| Crystal | Symmetry | Case | experimental value | Functional | Remark | Result |
|---|---|---|---|---|---|---|
| 2H-tungsten diselenide | - | - | - | r2SCAN+D4 | - | electron effective mass m* 0.53 m_e |
| Au2WTe4 | I-42m | - | - | r2SCAN+rVV10 | - | ρ 8.57 g/cm3; ΔE vs. competing phases 109 meV atom⁻¹; cohesive energy 3.70 eV/atom |
| FeAlAs2O8 | No. 47 | - | - | r2SCAN+U | - | highest magnetic moment on any atom 3.95 Bohr magnetons; Js 0.00 T; lowest energy among non-FM spin configurations, referenced to FM -17 meV per magnetic atom |
| LiNd3SiSe4S3 | No. 173 | - | - | r2SCAN+rVV10 | - | ρ 5.28 g/cm3; ΔE vs. competing phases 1 meV atom⁻¹ |
| MgInBr3 | No. 62 | - | - | r2SCAN+rVV10 | - | formation enthalpy -1.32 eV/atom |
| ScAc3O6 | R3 | - | - | r2SCAN with independent particles and HSE06's gap, at 589 nm | - | RI at 589 nm 2.05 |
| ordered NbSe1.2S0.8 | No. 187 | - | - | DFT-PBE | - | cell volume per atom 23.5 Å³/atom |
| Zn2NCl | No. 166 | - | - | DFT (r2SCAN) | - | net spin moment 0.00 Bohr magnetons per atom |
| rubidium hexafluorosilicate (Rb2SiF6) | No. 225 | on the lattice of K2SiF6 | - | DFT-PBE | - | electron effective mass m* 0.53 m_e |
| half-Heusler LuNiSb | - | - | - | DFT (r2SCAN) | - | ρ 9.79 g/cm3; ΔE vs. competing phases -149 meV atom⁻¹; cohesive energy 4.80 eV/atom |
| YScAlN3 | P3m1 | - | - | DFT-PBEsol | - | lattice parameter a 3.180 Å; unit-cell edge length c 7.701 Å; ρ 4.996 g/cm3; average nearest-neighbour interatomic distance 2.209 Å; shortest N–neighbor distance in the first coordination shell 2.141 Å; largest N–ligand distance in the first coordination shell 2.341 Å |
| HgHfF6 | No. 148 | - | - | r2SCAN0 | - | formation enthalpy -3.22 eV/atom |
| ordered Cs0.5Na0.5Sn | No. 14 | no spin | - | DFT (r2SCAN) | - | ρ 4.13 g/cm3; cohesive energy 2.43 eV/atom |
| sodium gallate (NaGaO2) | No. 122 | - | - | r2SCAN+rVV10 | - | net spin moment 0.00 Bohr magnetons per atom |
| Pb3F10 | No. 12 | - | - | r2SCAN+rVV10 | - | net spin moment 0.00 Bohr magnetons per atom |
| sodium triborate (NaB3O5) | No. 4 | no spin | (Na2O)0.25(B2O3)0.75 (alloy, amorphous): density 2.266 g/cm³ (annealed glass, batch composition, Archimedes in kerosene) | r2SCAN+rVV10 | - | ρ 2.65 g/cm3; cohesive energy 6.37 eV/atom |
| rock-salt MgS | Fm-3m | - | - | hybrid DFT (HSE06) | - | calculated band-gap energy 3.81 eV |
| MoIr | P-3m1 | - | - | DFT-PBEsol | - | ρ 16.24 g/cm3; average nearest-neighbour interatomic distance 2.665 Å; lattice parameter a 2.743 Å; unit-cell edge length c 9.045 Å; average of the 12 shortest interatomic distances from the Mo site 2.768 Å |
| iron dioxide (FeO2) | No. 162 | - | - | r2SCAN+U | - | highest magnetic moment on any atom 3.95 Bohr magnetons; Js 0.27 T; Fermi-level spin polarization magnitude 100 %; lowest energy among non-FM spin configurations, referenced to FM -86 meV per magnetic atom |
| EuCd2As2 | No. 164 | - | saturation moment per atom 1.4 μB (trigonal layered, 4 K, magnetometry) | DFT (r2SCAN) | - | highest magnetic moment on any atom 6.87 Bohr magnetons; Js 0.65 T; Fermi-level spin polarization magnitude 58 %; lowest energy among non-FM spin configurations, referenced to FM 1 meV per magnetic atom |
| Pb3(BO3)F3 | No. 1 | - | - | DFT (r2SCAN) | - | ρ 6.91 g/cm3; cohesive energy 4.73 eV/atom |
| ThMn4P2 | No. 136 | - | - | r2SCAN+rVV10 | - | formation enthalpy -0.72 eV/atom |
| MgCd2TeO6 | No. 14 | - | - | r2SCAN+rVV10 | - | net spin moment 0.00 Bohr magnetons per atom |
| Pb3ZrTi2O9 | No. 25 | neutral O vacancy (VO) (site 5 of 6), 30-atom cell | - | hybrid DFT (HSE06) | - | calculated highest occupied to lowest unoccupied eigenvalue gap 1.734 eV |
| TlLu2GaS4 | R-3m | - | - | a calculation of effective masses (r2SCAN on HSE06's structure, without spin-orbit coupling) | - | hole effective mass in the lightest direction 0.20 m_e; mh* along the heaviest direction 0.57 m_e; splitting between the top two valence bands at the VBM 1.42 eV; minimum energy separation to the next conduction band for states near the CBM 0.37 eV; minimum splitting between the top two valence bands near the VBM 1.27 eV |
| NdYSbTe3 | No. 129 | - | - | r2SCAN+rVV10 | 4f moments left out | net spin moment 0.00 Bohr magnetons per atom |
| MoBe | Cmcm | - | - | DFT (r2SCAN) | - | ρ 7.54 g/cm3; ΔE vs. competing phases 25 meV atom⁻¹; cohesive energy 4.94 eV/atom; total density of states (TDOS) at EF 0.17 per eV per atom |
| 2H-tin disulfide | No. 164 | atomically thin sheet, 1 layer | - | PET-OMat-S+D3(BJ) (machine-learned potential) | - | cleaving energy 0.31 J/m^2 |
| CdCl2-type nickel iodide | No. 166 | double counting: following, kelvin: 600 | NiI2 (R-3m): optical gap 1.58 eV (assuming an indirect gap, at 7 K, from a Tauc plot of photocurrent, on a thick exfoliated flake) | PBEsol+DMFT at 600 K, paramagnetic | - | Eg (DMFT, paramagnetic) 3.3 eV; DMFT long-time local moment along one axis in the paramagnetic state, maximum over sites 1.8 Bohr magnetons; largest single-axis instantaneous local moment from dynamical mean-field theory 1.89 Bohr magnetons |
| KHg2 | No. 194 | - | KHg2 (orthorhombic, Imma): formation enthalpy -18.5 kcal/mol (298 K) | DFT-PBEsol | - | formation enthalpy -0.24 eV/atom |
| ordered Ga0.5Al0.5N | No. 123 | - | - | DFT-PBEsol | - | cell volume per atom 8.9 Å³/atom |
| NbVC | No. 156 | neutral C vacancy (Vac_C), 27-atom cell, from the pure elements | - | PET-MAD-S 1.6 (machine-learned potential) | - | formation energy 2.49 eV |